[r²SCAN] Ag2GeO3 (Cmc21): low-frequency dielectric constant = 14
[r²SCAN and r²SCAN+rVV10] PbTm2Se4 (Pnma): low-frequency dielectric constant = 46
[r²SCAN] melilite-type MgSr2Ge2O7: low-frequency dielectric constant = 9 [measured: static permittivity = 8.56 (polycrystal, microwave dielectric measurement)]
[r²SCAN] HgP2 (Pna21), +1.5% uniaxial strain along [001]: low-frequency dielectric constant = 16
[r²SCAN+D3(BJ)] Ba2Ag2ZnO2Se2 (I4/mmm) (remark: doubtful): low-frequency dielectric constant = 19
[r²SCAN and r²SCAN+rVV10] C10H26O6P2Sn (P-1, #2): low-frequency dielectric constant = 4
[r²SCAN] inverse spinel In2MgO4 (Imma, #74): low-frequency dielectric constant = 10
[HSE] LiSiBO4 (I-4, #82): low-frequency dielectric constant = 6
[r²SCAN] ZrBaN2 (I-42d, #122): low-frequency dielectric constant = 17
[r²SCAN] PdP2S6 (Pmna, #53): low-frequency dielectric constant = 9
[r²SCAN+U and HSE06] Re2CoBa4O12 (R-3m, #166): low-frequency dielectric constant = 22
[r²SCAN+U and HSE06] HfMnO4 (P2/c, #13): low-frequency dielectric constant = 25
[r²SCAN+D3(BJ)-ATM] AlO (Immm, #71): low-frequency dielectric constant = 9
[r²SCAN] Pd2ZrMgSb2 (I-42d, #122): low-frequency dielectric constant = 23
[r²SCAN] AuCaO2 (C2/m, #12): low-frequency dielectric constant = 16
[r²SCAN+U and HSE06] SrMoB2O6 (R-3, #148): low-frequency dielectric constant = 10
[r²SCAN] Na2S4O6·2H2O (C2, #5): low-frequency dielectric constant = 5
[GGA-PBEsol] PbSi5C6 (Pmm2, #25) (remark: doubtful): low-frequency dielectric constant = 12
[r²SCAN] In2NaCsO2 (Cm, #8): low-frequency dielectric constant = 10
[r²SCAN] Ga4SnO8 (C2/m): low-frequency dielectric constant = 10
[r²SCAN] Al2Mg3Si3O12 garnet: low-frequency dielectric constant = 13
[GGA-PBEsol] Al2Ga2In3P7 (I-4m2, #119) (remark: doubtful): low-frequency dielectric constant = 13
[RPBE] rhombohedral AlPrO3: low-frequency dielectric constant = 30 [measured: static permittivity = 23 (perovskite, ceramic, at microwave frequency)]
[r²SCAN] wurtzite-derived Zn2PN3, +1% uniaxial strain parallel to [100]: low-frequency dielectric constant = 11
[r²SCAN] In2S3 (Fddd, #70): low-frequency dielectric constant = 25 [measured: In2S3 (β, I41/amd): static permittivity = 13.5 (300 K, n-type)]